{"compound": "Zr3S2Se3Te", "space_group": "No. 8", "method": "rev-vdW-DF2", "volume [Å3/atom]": 25.4}
{"compound": "CoSb3", "space_group": "No. 204", "method": "r2SCAN", "average linear TEC at T = 1000 K [×10⁻⁶ K⁻¹]": 9.0, "average linear TEC at T = 1300 K [×10⁻⁶ K⁻¹]": 9.1}
{"compound": "Sr2AgAu", "space_group": "No. 26", "method": "r2SCAN", "remark": "metallic, and in good metals electrons carry most of the heat", "B/G": 2.14, "speed of longitudinal sound waves [km s⁻¹]": 3.02, "shear sound velocity [km s⁻¹]": 1.62, "mean acoustic wave velocity [km s⁻¹]": 1.81, "TD [K]": 173, "minimum lattice contribution to the thermal conductivity [W/mK]": 0.36}
{"compound": "Ta3NbC2As2", "space_group": "No. 156", "method": "r2SCAN", "imaginary part of the interband dielectric function at 0.5 eV": 14, "imaginary part of the interband dielectric function at 0.75 eV": 21, "imaginary part of the interband dielectric function at 1 eV": 35, "imaginary part of the interband dielectric function at 1.25 eV": 35, "imaginary part of the interband dielectric function at 1.5 eV": 27, "imaginary part of the interband dielectric function at 2 eV": 22}
{"compound": "C16H16N2O10Zn", "space_group": "No. 1", "system": "electron transport", "method": "HSE06 + SOC", "thermoelectric power (TEP) at 900 K with doping of 1e+18 per cubic centimetre [μV K⁻¹]": -713, "thermoelectric power (TEP) at 900 K with doping of 1e+19 per cubic centimetre [μV K⁻¹]": -514, "thermoelectric power (TEP) at 900 K with doping of 1e+20 per cubic centimetre [μV K⁻¹]": -316, "thermoelectric power (TEP) at 900 K with doping of 1e+21 per cubic centimetre [μV K⁻¹]": -111}
{"compound": "α-Cu3V2O8", "method": "PBEsol", "unit-cell parameter a [Å]": 5.102, "unit-cell edge length b [Å]": 5.307, "unit-cell parameter c [Å]": 6.546, "experiment": "a = 5.18 Å (X-ray diffraction, on the paper's own axes)"}
{"compound": "rhombohedral Bi(01-12) on orthorhombic FeP2(010)", "method": "r2SCAN+rVV10 with HSE06 band edges", "remark": "this method failed a lab check: a barrier's change between two metals on one substrate", "n-type barrier height [eV]": 0.34, "p-type barrier height [eV]": 1.27}
{"compound": "PbSb2O6-type NiSb2O6", "method": "PBEsol", "volume [Å3/atom]": 11.3}
{"compound": "Zn4Hf3SnO12", "space_group": "No. 2", "method": "r2SCAN", "frequency of the highest optical mode at Γ in the computed cell [cm-1]": 750.9}
{"compound": "BiOSe", "space_group": "No. 139", "method": "r2SCAN + SOC", "remark": "The undoped crystal's own electrons and holes change the coefficient by 10 μV/K or more up to 10¹⁹ per cm³ at 600 K and up to 10²⁰ at 900 K, and the second set's often at heavier doping and lower temperature too. Those values, of which some even have their sign reversed, hang on the gap, and on giving electrons and holes the same relaxation time. r2SCAN usually makes a gap too narrow. HSE06 gives these bands a gap of 0.86 eV", "thermopower S (undoped, a direction, 300 K) [μV K⁻¹]": -318, "thermopower S (undoped, a direction, 600 K) [μV K⁻¹]": -184, "thermopower S (undoped, a direction, 900 K) [μV K⁻¹]": -136, "intrinsic Scc(300 K) [μV K⁻¹]": -641, "intrinsic Scc(600 K) [μV K⁻¹]": -361, "intrinsic Scc(900 K) [μV K⁻¹]": -276}
{"compound": "B-type Sc2O3", "space_group": "No. 12", "system": "Zn_Sc center, Wyckoff 4i, at 0.47 0 0.18 in direct coordinates", "method": "r2SCAN with HSE06 band edges", "number of unpaired electrons (q = +1)": 2, "number of unpaired electrons (q = 0)": 1, "number of unpaired electrons (q = -1)": 0.00}
{"compound": "FeIr3", "space_group": "No. 123", "method": "PBEsol+DMFT", "largest local d moment surviving at long times in the paramagnet [μB]": 0.890, "largest instantaneous d-shell magnetic moment [μB]": 2.060}
{"compound": "BiS2", "space_group": "No. 12", "method": "HSE06", "calculated direct band gap [eV]": 1.91}
{"compound": "TiNbRu", "space_group": "No. 63", "method": "r2SCAN", "modulus of the niobium nuclear quadrupole coupling e²Qq/h [MHz]": 36.9, "highest NQR transition frequency for Nb [MHz]": 6.14, "Vzz at the Ru nucleus [×10²¹ V/m²]": 2.84, "EFG asymmetry parameter η at the Ru site": 0.59, "modulus of the ruthenium nuclear quadrupole coupling e²Qq/h [MHz]": 31.5, "highest NQR transition frequency for Ru [MHz]": 8.93}
{"compound": "CdGa4Sb4Se", "space_group": "R3m", "system": "electrons", "method": "HSE06 + SOC", "peak thermoelectric power factor per relaxation time at 300 K for a thermopower magnitude of 100 μV/K or more [×10¹⁰ W/(m K² s)]": 0.82, "peak thermoelectric power factor per relaxation time at 600 K for a thermopower magnitude of 100 μV/K or more [×10¹⁰ W/(m K² s)]": 29}
{"compound": "AgCO3", "space_group": "No. 15", "system": "300 K", "method": "r2SCAN", "cubic anharmonic force as a percentage of the harmonic force at classical thermal displacements": 15}